Calculated properties

r²SCAN+rVV10, corrected for spin-orbit coupling predicts that orthorhombic VAu2 in Cmcm has a formation energy of -0.2 eV per atom.
r²SCAN predicts that anyuiite (AuPb2) has a formation energy of -0.1 eV per atom. As measured, it has a formation enthalpy of -9.61 kJ/mol (at 298 K, by solution calorimetry in liquid lead).
SCAN+rVV10 predicts that rhombohedral CrB3 in R-3m has a formation energy of -0.2 eV per atom.
r²SCAN+rVV10 predicts that monoclinic Sn(BF4)F in Cc has a formation energy of -2.8 eV per atom.
r²SCAN+rVV10 gives trigonal W4As2Se11 in P3 a formation energy of -0.4 eV per atom.
LDA predicts that La2Ni3Si2 in C2/m (remark: doubtful: it includes the strain energy of another functional's geometry) has a formation energy of -0.6 eV per atom.
r²SCAN predicts that tetragonal Ba2La2Cu2Ti2O11 in P4/mmm has a formation energy of -3.0 eV per atom.
PBEsol+D3 predicts that monoclinic KAlTe2 in C2/c (remark: doubtful: it includes the strain energy of another functional's geometry) has a formation energy of -0.7 eV per atom.